NiAs-type NbS (P63/mmc), under 5 GPa pressure by PET-MAD-S 1.6 (machine-learned potential) => average volume per atom 15.2 Å^3/atom [measured: NbS (P63/mmc) at ambient pressure: volume 15.42 Å³/atom (diffraction)]
monoclinic Cd2Zn2PSe2Br (Pc), Li(Zn) defect by derived from HSE06, and from the study of a defect (r²SCAN+rVV10, against HSE06's band edges, with one trapped carrier's self-interaction removed) => energy separation between the dopant's acceptor level and the closer band edge 0.80 eV